Computed values

DFT-r2SCAN gives Co1 Ir1 (P6̄m2) a formation energy of 0.01 eV atom⁻¹.

r²SCAN+rVV10 predicts that Ba1 K2 Np1 S4 (P2/m) has a formation energy of -1.88 eV atom⁻¹.

revPBE+D3 gives ZrS3 (P21/m) a formation energy of -1.33 eV atom⁻¹. Measurements on ZrS3 (P21/m) find a formation enthalpy of -1.606 eV/atom (powder, assessed value from Chemical Thermodynamics of Zirconium).

MACE-MPA-0 (machine-learned potential) gives C1 Cr1 Hf1 N1 (P3m1) (remark: not the ground state) a formation energy of -0.38 eV atom⁻¹.

DFT (LDA) gives Au1 Hf5 (P4/mmm) (remark: doubtful: it includes the strain energy of another functional's geometry) a formation energy of -0.17 eV atom⁻¹.

PET-MAD-S 1.6 (machine-learned potential) predicts that PdPt3S4 (C2/m) has a formation energy of -0.25 eV atom⁻¹.

SG4 gives La3 Pd2 Pt7 (R3̄m) a formation energy of -0.90 eV atom⁻¹.

optPBE-vdW predicts that ordered Ba₀.₅Sr₀.₅AuP (I4̄m2) (periodic 1/1 multilayer) (remark: doubtful: it includes the strain energy of another functional's geometry) has a formation energy of -0.88 eV atom⁻¹.

DFT-r2SCAN predicts that BaSb3O6 (R-3) has a formation energy of -1.60 eV atom⁻¹.

DFT-r2SCAN predicts that tetragonal perovskite BaTiO₃ has a formation energy of -3.41 eV atom⁻¹. When BaTiO3 (P4mm) is measured, the formation enthalpy is -1660 kJ/mol (298 K, Barin's thermochemical tables).

DFT-HSE06 predicts that Br3 Cl1 Cs1 In1 Rb2 (Pm) has a formation energy of -1.66 eV atom⁻¹.

DFT-r2SCAN predicts that Li4 O6 Os1 Y1 (C2) has a formation energy of -2.23 eV atom⁻¹.

DFT-r2SCAN predicts that Al3 Pd4 Sr2 (Cmce) has a formation energy of -0.74 eV atom⁻¹.

DFT-r2SCAN gives La1 Nb1 Sn3 (P6₃/mmc) a formation energy of -0.46 eV atom⁻¹.

r²SCAN+rVV10 predicts that Na2 Np2 Se6 U1 (C2/m) has a formation energy of -1.66 eV atom⁻¹.

DFT-r2SCAN gives La1 Pd4 Zn6 (P6̄m2) a formation energy of -0.51 eV atom⁻¹.

r²SCAN+rVV10 gives Br15 La10 Os2 (P1̄) a formation energy of -1.80 eV atom⁻¹.

TPSS predicts that Al1 As2 Ga5 Sb4 (Cm) (remark: doubtful: it includes the strain energy of another functional's geometry) has a formation energy of -0.18 eV atom⁻¹.

DFT-r2SCAN predicts that La1 Ni8 (R3̄m) has a formation energy of -0.05 eV atom⁻¹.

DFT-HSE06 predicts that ordered SbP₀.₅As₁.₅Ga (Pmm2) has a formation energy of 0.12 eV atom⁻¹.

r²SCAN+U predicts that Ir1 Mn1 O4 (Cmmm) has a formation energy of -1.43 eV atom⁻¹.

DFT-r2SCAN predicts that Nb15 W1 (Cmmm) has a formation energy of 0.00 eV atom⁻¹.

DFT-r2SCAN gives Ba3 In1 (P6₃/mmc) a formation energy of -0.30 eV atom⁻¹.

DFT-r2SCAN predicts that Al1 Sn1 Ti2 (I4̄m2) has a formation energy of -0.37 eV atom⁻¹.

DFT (LDA) gives Bi2 Ga1 Hf3 Zr3 (P6̄2m) (remark: doubtful: it includes the strain energy of another functional's geometry) a formation energy of -0.45 eV atom⁻¹.

DFT-r2SCAN predicts that In1 Ru2 Y3 (P4/mmm) has a formation energy of -0.47 eV atom⁻¹.

r²SCAN+rVV10 gives Cs3 Np1 Pb2 Te6 (C2/m) a formation energy of -0.95 eV atom⁻¹.

r²SCAN+rVV10 predicts that Tl2Np2HfS6 (C2/m) has a formation energy of -1.56 eV atom⁻¹.

DFT-r2SCAN gives B1 F5 Mg1 (C2/c) a formation energy of -3.39 eV atom⁻¹.

DFT-HSE06 gives Cu3 Ru1 (I4/mmm) a formation energy of 0.38 eV atom⁻¹.

DFT-r2SCAN predicts that CdGa2SiP4 (I-42m) has a formation energy of -0.40 eV atom⁻¹.

PET-OMat-S (machine-learned potential) gives RhPt3Zn4 (P4/mmm) a formation energy of -0.53 eV atom⁻¹.